compound	space group	system	functional	remark	result	experiment
IrRhZn4Si2	P-6m2	(11-20) surface, 10.1 Å film	SOGGA	doubtful: the cell's symmetry or starting geometry may have kept it from a lower structure	work function 4.78 eV	-
ordered SrMg0.5Zn1.5	Fmmm	-	r2SCAN meta-GGA	-	unscreened plasma energy of free electrons 4.69 eV; least unscreened plasma energy over polarisations 4.31 eV; lowest plasmon 10.03 eV; plasmonic quality −ε1/ε2 at 633 nm 1.6; sunlight absorbed by an opaque piece 27 %; daylight through a 10 nm film 53 %	-
K3Ag(SCN)4	P21/c	-	r2SCAN meta-GGA	-	nearest neighbours (C–N) 1.17 Å; nearest neighbours (C–S) 1.64 Å; nearest neighbours (Ag–S) 2.56 Å; nearest neighbours (K–N) 2.74 Å	-
K4OsO4	C2/m	osmium-189 Mössbauer spectra	r2SCAN meta-GGA	-	isomer shift against a source of ¹⁸⁹Ir (Os) -2.06 mm/s	-
NaPuBr6	R-3	-	r2SCAN+U	-	calculated least direct gap 0.81 eV; calculated band gap with spin-orbit coupling 0.82 eV	-
ordered NaMgSb0.5P0.5	P4mm	-	r2SCAN meta-GGA	-	energy above hull 32 meV/atom; cohesive energy 2.60 eV/atom; density 2.82 g/cm³; formation energy with spin-orbit coupling -0.684 eV/atom	-
ordered W0.5Mo0.5S2	-	neutral sulfur-on-tungsten antisite in a sheet, 24-atom cell, from the pure elements	DFT (PBEsol)	-	formation energy 5.97 eV	-
VMnFeSn	F-43m	-	HISS	-	shear modulus (Hill average) 155.8 GPa; Young's modulus (Hill average) 384.5 GPa; elastic constant C11 439.3 GPa; elastic constant C12 141.5 GPa; elastic constant C44 160.6 GPa; Poisson's ratio (Hill average) 0.234	-
mullite-type Bi2Al4O9	-	native aluminum interstitial, in the growth that favours it most	r2SCAN with HSE06 band edges	further charges may be stable	formation energy with Fermi level at valence band top (charge +3) -2.63 eV; formation energy with Fermi level at valence band top (charge +2) 0.11 eV; formation energy with Fermi level at valence band top (charge +1) 2.96 eV	-
Hg3VO2F6	C2/m	-	r2SCAN+U+rVV10 shifted to the HSE06 gap	-	refractive index at long wavelengths 1.82; electronic permittivity 3.32; refractive index at 589 nm 1.86; birefringence at long wavelengths 0.217; birefringence at 589 nm 0.245; onset of direct absorption at 1 per μm 3.15 eV	-
Rb2TlCl3	Immm	-	r2SCAN+SOC	-	valence spin splitting 0.00 meV; valence spin splitting coefficient α 0.00 eV Å; conduction spin splitting 0.00 meV; conduction spin splitting coefficient α 0.00 eV Å	-
ordered In0.5Al0.5Sb	I-42d	antimony-on-aluminum antisite	r2SCAN+rVV10 with HSE06 band edges	-	unpaired electrons (charge +2) 0.00; unpaired electrons (charge +1) 1; unpaired electrons (charge 0) 0.00	-
NbReSTe3	P3m1	-	optPBE-vdW	-	formation energy -0.22 eV/atom	-
ScIrGa2	Cmcm	at 3 GPa	HSE06 hybrid DFT	-	lowest optical phonon at the zone centre (negative if imaginary) 72.22 cm⁻¹	-
CuPtCrO6	C2/c	-	r2SCAN+U	-	plasma frequency 1.46 eV; rms Fermi velocity 1.37 ×10⁵ m/s; resistivity times mean free path 34.8 ×10⁻¹⁶ Ω m²; lowest plasma frequency 1.20 eV; highest plasma frequency 1.83 eV; resistivity times mean free path along best axis 23.5 ×10⁻¹⁶ Ω m²	-
PdNiF6	R-3	-	r2SCAN meta-GGA	-	lattice constant a 4.887 Å; lattice constant c 13.50 Å; density 4.979 g/cm³; mean distance to the nearest neighbour 1.937 Å	a = 4.93, c = 13.7 Å (LiSbF6 type)
Ti2RuIr2GeSi	I212121	-	r2SCAN meta-GGA	-	electronic permittivity by r2SCAN 24.51	-
Cs3Fe2I8	C2/m	-	r2SCAN+U+rVV10	-	states at Fermi level with spin-orbit coupling 0.20 per eV per atom	-
K10SrSi12	I-43m	-	HSE06 hybrid DFT	-	calculated band gap 1.66 eV	-
InGaZnO4	P2/m	Sn on Ga's site next to a vacancy of Ga, an ordered alloy	HSE06 hybrid DFT	v_Ga can rearrange into a lower defect	binding energy (positive if they attract) (Fermi level at the conduction band's bottom) 1.43 eV	-
SrLa3Mn3CrO12	R3	-	r2SCAN+U	-	rms displacement along one axis at 0 K (Sr) 0.040 Å; rms displacement along one axis at 0 K (La) 0.034 Å; rms displacement along one axis at 0 K (Mn) 0.035 Å; rms displacement along one axis at 0 K (Cr) 0.035 Å; rms displacement along one axis at 0 K (O) 0.059 Å	-
ZrTaTi2Si4	Pm	-	DFT (PBEsol)	without LO-TO splitting	highest zone-center phonon frequency 450 cm-1	-
ThCr2Si2-type BaCo2As2	I4/mmm	Co 2p core level, reference: CoTe2, in space group 164	r2SCAN meta-GGA	-	binding energy from the Fermi level 778.06 eV; binding energy shift 0.00 eV; initial state part of the shift 0.45 eV; screening part of the shift -0.45 eV	-
hexagonal CdTe	-	-	HSE06 with spin-orbit coupling	-	band gap with spin-orbit coupling in HSE06 1.31 eV; spin splitting at the valence edge in HSE06 0.000 meV; linear coefficient of the valence edge's spin splitting in HSE06 0.00 eV Å; share of Rashba's pattern in the valence edge's spins in HSE06 0.00 %; spin splitting at the conduction edge in HSE06 0.000 meV; linear coefficient of the conduction edge's spin splitting in HSE06 0.11 eV Å	CdTe (P63mc): band gap = 1.47 eV (film, UV-Vis absorption)
Li2MnBr4	Cmmm	-	r2SCAN+U	-	highest phonon frequency 314 cm-1; highest longitudinal phonon frequency at gamma 314 cm-1; mean phonon frequency 133 cm-1; Debye temperature of the mean phonon frequency 254 K; widest phonon gap 10 cm-1; zero point energy 24.6 meV/atom	-
rock-salt NdSb(100) on tetragonal TaTe4(110)	-	-	r2SCAN+rVV10	-	work of separation 0.523 J/m²; shortest distance across 2.93 Å; contact potential 0.0298 eV	-
SrO2	C2/c	-	r2SCAN meta-GGA	-	vibrational free energy (50 K) 53 meV/atom; vibrational free energy (100 K) 51 meV/atom; vibrational free energy (200 K) 39 meV/atom; vibrational free energy (298 K) 17 meV/atom; vibrational free energy (600 K) -87 meV/atom; vibrational free energy (1000 K) -283 meV/atom	-
Cs5HF4	C2/m	-	DFT (PBEsol)	-	formation energy -2.18 eV/atom	-
YCuSn2	P4/nmm	-	r2SCAN meta-GGA	-	width of the hyperbolic range of photon energy 0.00 eV; chroma C* 13; lightness L* 75; redness a* 13; yellowness b* 2; least plasma energy over polarisations 2.98 eV	-
C12H21NO2	Cc	-	r2SCAN+rVV10	-	hole mass (at 2° from [10−1]) 4.0 m_e; hole mass (along b) 12 m_e	-
Zr2CuAu	Pmma	-	r2SCAN meta-GGA	-	plasma frequency 4.21 eV; rms Fermi velocity 4.85 ×10⁵ m/s; resistivity times mean free path 14.3 ×10⁻¹⁶ Ω m²; lowest plasma frequency 3.85 eV; highest plasma frequency 4.44 eV; resistivity times mean free path along best axis 13.3 ×10⁻¹⁶ Ω m²	-
PbTh(PO4)2	P-1	-	r2SCAN meta-GGA	-	mean electron effective mass 43.00 m_e	-